Experiment gives UBCO5 (Pnma, Z = 4, 100 K, diffraction) a cell volume V of 597 Å³.
Experiment gives HfB2 (hexagonal, P6/mmm, Z = 1) a cell volume V of 29.72 Å³.
Experiments find that ReC5BrO5 (Pnma, 48 atoms per cell, diffraction) has a cell volume V of 856.5 Å³.
Experiment gives Cs2In3 (I-4m2, Z = 4, diffraction) a cell volume V of 788.4 Å³.